Calculated properties

We ran r2SCAN on Li4Ta3NbO12 (R3) and found that its calculated band gap is 4.15 eV. Experimentally, LiNb0.25Ta0.75O3 (alloy, R3c) has a band gap of 4.18 eV (diffuse reflectance). When Rb7K5O6 (Amm2) is calculated with HSE06, the calculated band gap is 1.81 eV. When tetragonal HfO8Si2Ti (I-4m2, #119) (constrained to the HfSnSi2O8 lattice) is calculated with r2SCAN, the calculated band gap is 2.73 eV. We ran HSE06 on rhombohedral MgSSe3Sn3 (R3m, #160) (constrained to the Sn3CdSSe3 lattice) and found that its calculated band gap is 0.45 eV. We ran HSE06 on monoclinic As4NiPd3TiZr2 (Pm, #6) and found that its calculated band gap is 0.00 eV. When tetragonal hafnium titanium zirconium silicide HfTiZr4Si4 (P4/m, #83) (biaxial ε∥ = +1%, (001) plane) is calculated with HSE03, the calculated band gap is 0.00 eV. We ran r2SCAN+rVV10 on orthorhombic NiO4Se2Ta2 (Pmm2, #25) and found that its calculated band gap is 0.00 eV. When triclinic C18H16AuCl2N2P (P-1, #2) is calculated with r2SCAN+rVV10, the calculated band gap is 2.83 eV.